DFT results

crystal  space group  case  method  calculated band gap Eg [eV]  experimental value
h-yttrium orthoferrite  P63cm  -  HSE06  3.06  YFeO3 (Pnma): band gap 2.58 eV
BaFeCd2H8  P-3m1  -  HSE06  3.09  -
BGGSe (BaGa2GeSe6)  P1  -  GW (G0W0 from r²SCAN)  3.20  BaGa2GeSe6 (R3): band gap 2.81 eV
Ca2BiO2(AsO4)  Cmc21  -  HSE06  4.53  -
LaNbO4  I41/a  -  r2SCAN  4.64  LaNbO4 (monoclinic fergusonite, C2/c): band gap 4.35 eV (powder, UV-vis diffuse reflectance)
In12SnSi11Se36  P3m1  -  HSE06+D3  1.52  -
CuMgSiPN4  I-4  -  an optimally tuned hybrid with spin-orbit coupling  3.77  -
CsTiI3  C2/c  -  HSE06  2.51  -
Ca2Pt2In(010) slab  C2/c  film thickness 5.6 Å  HISS  0.00  -
Ba4SiGeTe4Se4  Pm  -  HSE06  1.66  -
BeZnTe2(11-20) slab  P3m1  film thickness 10.3 Å  HSE06  2.69  -
Ca3In2As4  Pnnm  -  GW (G0W0 from r²SCAN)  1.08  -